Within HSE, the (010) surface of Al2AsSb (space group Pmc21) (21.7 Å film) is found to have a calculated smallest direct gap of 1.309 eV. Within HSE12s, Sc4In3N7 (space group R3m) is found to have a calculated smallest direct gap of 2.622 eV and a hole mass (harmonic mean over directions) of 0.414 m_e. The (10-10) surface of cesium dibromoiodide (space group No. 166) (7.4-Å-thick slab) was studied in HSE, where its calculated smallest direct gap equals 2.967 eV. CdAuTlS2 (space group No. 13) was studied in HSE, where its calculated smallest direct gap equals 2.218 eV. Within HSE, SnPt2SSe5 (space group P3m1) is found to have a calculated smallest direct gap of 1.383 eV. Zn5Hg3S5Se3 (space group No. 156) (ε_biax = -1.2% in the (0001) plane) was studied in HSE, where its calculated smallest direct gap equals 0.672 eV, its energy relative to the unstrained cell equals 2.309 meV/atom and its mean in-plane stress, positive in tension equals -1.347 GPa. ZrSe3 (space group Cmcm) (-3% biaxial strain in the (010) plane, other dimensions held) was studied in MGGAC, where its calculated smallest direct gap equals 0.762 eV. Within vdW-DF-C09, In2ZnGeO6 (space group No. 146) (under uniaxial strain of -2.4% in the [0001] direction, other dimensions fixed) is found to have a calculated smallest direct gap of 1.716 eV. Cs3F2Br (space group No. 164) was studied in HISS, where its calculated smallest direct gap equals 5.947 eV. BeHgMgS3 (space group No. 44) (ε_biax = -4.5% in the (001) plane) was studied in HSE, where its calculated smallest direct gap equals 2.498 eV, its energy relative to the unstrained cell equals 22.75 meV/atom and its mean in-plane stress, positive in tension equals -4.160 GPa. Within r2SCAN50, NaYGe2S4 (space group No. 10) is found to have a calculated smallest direct gap of 3.881 eV. Within SCAN+rVV10, YbNaO2 (space group No. 166) (remark: 4f levels left out) is found to have a calculated smallest direct gap of 4.799 eV. When it is measured, the band gap is 4.5 eV (optical absorption). N-niobium(V) oxide (+2% equibiaxial strain in (001), other strain components zero) was studied in HISS, where its calculated smallest direct gap equals 4.259 eV, its hole mass (harmonic mean over directions) equals 8.859 m_e, its energy relative to the unstrained cell equals 16.29 meV/atom and its mean in-plane stress, positive in tension equals 8.906 GPa. In the lab, unstrained Nb2O5 (orthorhombic, Pbam) shows a band gap of 3.5 eV. Within r²SCAN, AlGa3P2Sb2 (space group No. 35) (under uniaxial strain of +4.5% in the [001] direction, other dimensions fixed) is found to have a calculated smallest direct gap of 0.442 eV. Within HSE, CdPb3S4 (space group No. 31) is found to have a calculated smallest direct gap of 1.071 eV. Within PBEsol0, Be2SSe (space group P-4m2) (+1% biaxial strain in the (100) plane) is found to have a calculated smallest direct gap of 4.210 eV.